With r²SCAN, we obtain for Ti2RhPd [I4/mmm] a Ti 3d partial density of states at the Fermi level per eV per Ti atom of 1.25, a Rh 4d partial density of states at the Fermi level per eV per Rh atom of 0.29 and a Pd 4d partial density of states at the Fermi level per eV per Pd atom of 0.23.
Calculations on C6H16B2Cl4N2 [P-1] (+1.5% (001) biaxial strain) with rVV10 yield a calculated smallest direct gap of 5.769 eV.
Calculations on vanadium at the lanthanum position in La4Si2O7S3 [I41/amd] (16h site at (0, 0.01, 0.34)) with r²SCAN with HSE06 band edges (remark: further charges may be stable) yield a zero-phonon line energy E_ZPL for capture of an electron by the defect with charge 0 of 2.21 eV, a relaxation energy for electron capture in charge state 0 of 0.77 eV, a mean phonon energy Eph for capture of an electron by the 0 charge state of 45 meV, a lower limit on the Huang–Rhys factor for electron capture by a center of charge 0 of 17.0, a classical NMP barrier (e⁻ capture, initial charge state 0) of 0.68 eV and a free-to-bound emission peak (radiative electron capture, initial q = 0) of 1.44 eV.
With r²SCAN, we obtain for LiPN2 [P43212] an average volume per atom of 9 Å³/atom. As measured, LiPN2 (I-42d) has a volume of 9.31 Å³/atom (diffraction).
Calculations on V16N17 [P-6m2] with r²SCAN yield a bulk modulus K of 350 GPa.
With r²SCAN+rVV10, we obtain for Cd(SH)I [Pmn21] an energy offset between the first and second valence bands of 0.25 eV.
With r²SCAN+U shifted to the HSE06 gap, we obtain for MgNiPdF6 [P42nm] a direct optical absorption onset E_onset at 1 μm⁻¹ of 4.57 eV, a calculated blueshift of the absorption onset from the bandgap of 0.63 eV, a direct optical absorption onset E_onset at 10 μm⁻¹ of 5.69 eV, a direct contribution to the absorption coefficient at 589 nm of 0.00 per μm and an ideal solar cell efficiency for a 0.5 μm thick absorber with direct absorption only of 0.0 %.
With r²SCAN, we obtain for ordered AgGaTe0.5S1.5(101) surface [C2] a surface energy of 0.4 J m⁻².
Calculations on ScIrIn [P-62m] with r²SCAN yield a G of 47.2 GPa, an elastic modulus (E) of 127 GPa, a transverse contraction ratio of 0.34, a calculated density of 10.5 g/cm^3, a bulk modulus of 131 GPa and an A^U of 0.28.
Calculations on Mn5Sn7(110) surface [I4mm] (terminated by half a plane of Sn, with Sn beneath) with r²SCAN yield an outward displacement of the outermost Sn atoms relative to the slab centre of -0.10 Å.
With r²SCAN+D3(BJ), we obtain for SnZrSe2Te2 [Cm] an average volume per atom of 30 Å³/atom.
With Stillinger-Weber (force field), we obtain for ordered Hg0.4Zn0.6Se0.2Te0.8 [R3m] a frequency of the lowest Γ-point optical mode (negative values denote imaginary frequencies) of 26.82 1/cm.
Calculations on a-Ge0.23Si0.06Se0.71 with r²SCAN+rVV10 (remark: a learned potential made the glass; its conductivities tend to be high) yield a 300 K min. thermal conductivity (Cahill-Pohl) of 0.24 W m-1 K-1, a high-temperature limit of the Cahill-Pohl minimum thermal conductivity of 0.24 W m-1 K-1, a longitudinal sound velocity of 2.08 km s⁻¹ and a vT of 1.13 km s⁻¹.
Calculations on Ca8Pt2Au3 [Cmmm] with r²SCAN yield a Ca 3d partial density of states at the Fermi level per eV per Ca atom of 0.48, a Pt 5d partial density of states at the Fermi level per eV per Pt atom of 0.067 and an Au 5d partial density of states at the Fermi level per eV per Au atom of 0.028.
With PBEsol, we obtain for LaLiO2 [R-3m] a calculated smallest direct gap of 3.430 eV.
Calculations on Hf(0001)/ZnGa2O4(001) with r²SCAN+rVV10 (remark: the interface didn't stay intact) yield an interface distance d_int of 0.76 Å.
Calculations on TlCu2SnF8 [P-1] with r²SCAN+U yield a total spin magnetization with SOC of 1.00 μB per formula unit.
With r²SCAN, we obtain for Ni3Ga7 [Im-3m] an unscreened Drude plasma frequency ħω_p of 4.93 eV, a first (lowest) plasmon energy of 15.13 eV, a fraction of incident sunlight absorbed by an opaque specimen of 38 %, a visible light transmittance of a 10 nm film of 13 % and an average interband ε₂ between 800 and 2500 nm of 33.
Calculations on Li4V2OF7 [Cm] with HSE06 yield a size of the largest magnetic moment inside any vanadium atomic sphere of 1.84 μ_B.
Calculations on C18H10Se4 [P-1] with rVV10 yield a ΔEf of 0.1 eV atom⁻¹.
With r²SCAN+U+rVV10, we obtain for KHgCrCl6 [P-31c] an in-plane electron effective mass m*ab of 48 m₀.
With r²SCAN+rVV10, we obtain for Te3Se [C2/m] an elastic stiffness constant C11 of 49.7 GPa, an elastic stiffness constant C12 of 41.7 GPa, an elastic stiffness constant C13 of 39.7 GPa, an elastic stiffness constant C22 of 89.0 GPa, an elastic stiffness constant C23 of 71.8 GPa and an elastic stiffness constant C33 of 71.8 GPa.
Calculations on Li4TiTcO6 [C2] with r²SCAN yield a Néel temperature TN of 17 K, a T_MFA of 22 K, a Weiss temperature of -4.5 K, an energy width of the spin-wave spectrum of 4.6 meV, a max. magnon speed of 1.9 km s⁻¹ and a magnon velocity (minimum) of 1.0 km s⁻¹.
With r²SCAN, we obtain for ordered Mg0.5Cd0.5GeAs2 [I-4] a frequency of the lowest Γ-point optical mode (negative values denote imaginary frequencies) of 59.11 1/cm, a κl,avg (300 K) of 8.971 W m-1 K-1, a 300 K lattice thermal conductivity (LTC) transverse to the c axis of 9.081 W m-1 K-1, a phonon thermal conductivity along the c-axis at room temperature of 8.750 W m-1 K-1 and a mean phonon thermal conductivity κph at room temperature, excluding phonon-isotope scattering of 9.149 W m-1 K-1.